SnV4Se8 (F-43m, no. 216) / r²SCAN / calculated band gap: 0.00 eV
RbGaH4 (F-43m, no. 216), +1% (111) biaxial strain / r2SCAN+D3(BJ)-ATM / calculated band gap: 5.10 eV
kesterite-type copper zinc germanium sulfide, +3% (100) biaxial strain / DD-PBE0+SOC / calculated band gap: 1.52 eV [experiment: unstrained Cu2ZnGeS4 (I-4): band gap 2.25 eV (single crystal, spectroscopic ellipsometry at room temperature)]
GaAlS3 (Cc) / HSE / calculated band gap: 3.41 eV
SrRuNiSi2 (I-4m2, no. 119) / LDA / calculated band gap: 0.00 eV
Cs2Co2PdSe4 (Fmmm, no. 69) / HSE / calculated band gap: 1.85 eV
GaAlIn3BAs6 (Cm, no. 8) / evGW0@r2SCAN / calculated band gap: 0.65 eV
Ba3SrNb2O9 (P-3m1, no. 164), +2% axial strain in the [11-20] direction / DD-RSH-CAM / calculated band gap: 5.64 eV
Cs5Sb8 (P21/c, no. 14) / r2SCAN+rVV10 / calculated band gap: 0.83 eV
Ba3Ti3O6(BO3)2 (P-62m, no. 189) / HSE / calculated band gap: 3.76 eV
C10H18Br2N4S2Sn (P-1, no. 2), under 3 GPa / HSE06+D3(BJ) / calculated band gap: 4.56 eV
YMgTl (P-62m, no. 189) / r²SCAN / calculated band gap: 0.00 eV
AgNCO (Cmcm) / rSCAN / calculated band gap: 2.20 eV [experiment: optical gap 4.0 eV (optical)]
silver copper sulfide (AgCuS) (Fddd, no. 70) / HSE / calculated band gap: 1.11 eV [experiment: AgCuS (room-temperature orthorhombic (beta), Cmc21): band gap 0.9 eV (optical diffuse reflectance)]
Co3PtSi4 (R3, no. 146) / HSE / calculated band gap: 0.00 eV
Sc7NCl12 (R-3, no. 148) / r²SCAN / calculated band gap: 0.00 eV
rhombohedral germanium telluride, -1% axial strain in the [1-100] direction / HSE / calculated band gap: 0.63 eV [experiment: unstrained GeTe (R3m): optical gap 0.8 eV (crystalline, approximate absorption edge, probably Burstein-shifted above the true gap)]
BP3N6 (C2, no. 5) / HSE / calculated band gap: 3.93 eV
KTaAs2 (I-42d, no. 122) / HSE / calculated band gap: 1.05 eV
C8H17Cl4N3O4Sn (Ima2, no. 46) / HSE / calculated band gap: 5.12 eV
Mg6Pd2AlGa (Pmm2, no. 25), -1% axial strain in the [010] direction / HSE / calculated band gap: 0.00 eV
Sr3MoS6 (C2/m) / PBEsol+DMFT / calculated band gap: 0.00 eV
CaCo5P3 (Cmcm, no. 63) / r²SCAN / calculated band gap: 0.00 eV
CaPb2Se3 (I4/mmm, no. 139), cell parameters taken from CaPb2S3 / PBE0 / calculated band gap: 1.73 eV
Na2SO3 (P-3) / RPBE / calculated band gap: 4.90 eV
MgZn17In (R3m, no. 160) / r²SCAN / calculated band gap: 0.00 eV
As4Te5 (P21/m, no. 11) / HSE12s / calculated band gap: 1.34 eV
FeSn2TaO8 (Immm, no. 71) / HSEsol (remark: not the ground state) / calculated band gap: 3.30 eV
MgLa2GeO6 (R-3, no. 148), under 20 GPa / SCAN / calculated band gap: 4.96 eV
fluorite-type PtAl2 (Fm-3m), -2.4% uniaxial strain along [111] / HSE / calculated band gap: 0.00 eV [experiment: unstrained PtAl2 (Fm-3m): band gap 0 eV (a metal, no gap)]
TlSrFeCl5 (C2/c) / HSE / calculated band gap: 3.60 eV
β-strontium aluminate (P63, no. 173) / HSE / calculated band gap: 5.83 eV [experiment: SrAl2O4 (P21): band gap 6.5 eV]